Task: estimate the HSE06+D3 result for C4H6N6O3 (space group C2/c) (at 3 GPa).
Answer: calculated minimum direct band gap 3.505 eV

Task: estimate the r2SCAN result for orthorhombic La3Au2Zn3 (space group No. 63).
Answer: bandwidth of hyperbolic dispersion 0.00 eV and absorptive part ε2 of the interband dielectric function averaged from 800 to 2500 nm 51

Task: estimate the r2SCAN result for tetragonal LaMoN3 (space group No. 99).
Answer: DOS(EF) 0.099 per eV per atom

Task: estimate the MS2 result for B1 muriate of potash (remark: without LO-TO splitting).
Answer: maximum zone-center phonon frequency (no LO-TO splitting) 141 cm-1
Experimentally, KCl (Fm-3m) has a highest zone-centre phonon of 145.4 cm⁻¹.

Task: estimate the r2SCAN+rVV10 result for cubic Ta(110)/orthorhombic AlInN2(100) [wurtzite (11-20)], fit 2 (remark: this method failed a lab check: work of separation).
Answer: interface separation energy 3.39 J/m²

Q: What does r2SCAN+D3(BJ)-ATM give for rhombohedral NbTi2Se6 (space group No. 148)?
A: The atomic volume is 22.1 Å^3/atom.

Q: What does r2SCAN with HSE06 band edges give for a substitutional Cl impurity at the O site in aragonite-type strontium carbonate (Wyckoff site 4c, atomic coordinates 0.1, 0.25, 0.59)?
A: The zero-phonon line (ZPL) for hole capture at q = 0 is 3.26 eV, the lattice reorganization energy λ (h⁺ capture, initial q = 0) is 2.52 eV, the mean phonon energy ħω for hole capture at q = 0 is 69 meV, the lower limit of the Huang-Rhys parameter for hole capture at q = 0 is 36.5 and the crossing-point barrier for nonradiative multiphonon hole capture by the center in charge state 0 is 0.05 eV.

Q: What does PET-OMat-S (machine-learned potential) give for cubic FeZn12 (space group No. 204)?
A: The aggregate compressional wave velocity VP is 3.552 km s⁻¹, the vt (polycrystal) is 1.387 km s⁻¹ and the Debye temperature ΘD from the average sound velocity is 189.6 K.

Task: estimate the r2SCAN+rVV10 result for the tetragonal Sc3SnO(100) surface (space group No. 127) (film 9.2 angstroms in thickness).
Answer: calculated VBM–CBM gap 0.00 eV

Q: What does r2SCAN give for rhombohedral Zr3N (space group No. 167)?
A: The shear modulus is 69 GPa and the Young's modulus (Y) is 179 GPa.

Task: estimate the r2SCAN result for Nb8Mo (space group I4/mmm).
Answer: shear modulus 16.1 GPa, Young's modulus (Y) 47.0 GPa, negative ratio of transverse to axial strain 0.46, density 8.73 g/cm^3, bulk modulus −V(∂P/∂V) 182 GPa and universal elastic anisotropy index 20

Q: What does WC give for MgZn5Te6 (space group P-31m) (remark: doubtful: it includes the strain energy of another functional's geometry)?
A: The formation enthalpy is -0.23 eV/atom.

Task: estimate the r2SCAN result for monoclinic Ti2V4Al3C3 (space group No. 15).
Answer: real dielectric function ε1(633 nm) 7.3 and optical dielectric constant (imaginary part, 633 nm) 17

Q: What does MS1 give for monoclinic Ni4Cu3In3 (space group No. 10) (remark: doubtful: the cell isn't fully relaxed)?
A: The formation enthalpy is 0.07 eV/atom.

Task: estimate the BEEF-vdW result for Si substituting for Ge (site 1 of 2) in Hf3Ge3N8 (space group C2) (1 in 6) (remark: doubtful: it includes the strain energy of another functional's geometry).
Answer: energy of substitution -1.87 eV

Task: estimate the Stillinger-Weber (force field) result for Cd5Hg2S6Se (space group R3m).
Answer: G_VRH 34.59 GPa, aggregate Young's modulus Y (VRH) 87.28 GPa, elastic constant C11 110.1 GPa, elastic constant C12 37.28 GPa, elastic constant C13 34.88 GPa and elastic constant C33 115.0 GPa

Task: estimate the PBEsol result for CuGaSiSe4 (space group Ama2).
Answer: calculated VBM–CBM gap 0.00 eV

Q: What does r2SCAN+U give for the rhombohedral bismuth iron oxide(01-12) surface (space group No. 161)?
A: The surface energy σ is 0.72 J/m².

Q: What does SCAN+rVV10 give for LN-type zinc metatitanate?
A: The calculated largest Eg near the Fermi energy is 3.289 eV and the calculated energy gap between occupied and unoccupied states is 3.289 eV.
Experimentally, ZnTiO3 (R-3) has a band gap of 3.1 eV.

Task: estimate the r2SCAN shifted to the HSE06 gap result for Sr3Ga10GeO20 (space group C2/m).
Answer: refractive index along the a axis at 589 nm 1.78, nb(589 nm) 1.80 and refractive index along c* at a wavelength of 589 nm 1.81

Q: What does HSE06+SOC give for holes in PdBr2 (space group C2/c)?
A: The 300 K Seebeck coefficient when doped to 1e+18 carriers per cubic centimeter is 561 μV/K, the 300 K Seebeck coefficient when doped to 1e+19 carriers per cubic centimeter is 364 μV/K, the 300 K Seebeck coefficient when doped to 1e+20 carriers per cubic centimeter is 175 μV/K and the 300 K Seebeck coefficient when doped to 1e+21 carriers per cubic centimeter is 55 μV/K.

Task: estimate the r2SCAN result for the (101) surface of BaRuO4 (space group I41/a).
Answer: surface energy σ 0.52 J/m²

Task: estimate the r2SCAN result for monoclinic SrHfGeO5 (space group No. 15) (T/K = 600).
Answer: median mean free path of heat carriers 2.3 nm, median heat-carrier speed 2.4 km s⁻¹ and median relaxation time τ of the heat carriers 1.1 ps

Task: estimate the PET-OMat-S (machine-learned potential) result for orthorhombic La2Co2Si3Ge3 (space group No. 31) (superlattice with a 2 + 2 repeat).
Answer: formation enthalpy -0.64 eV/atom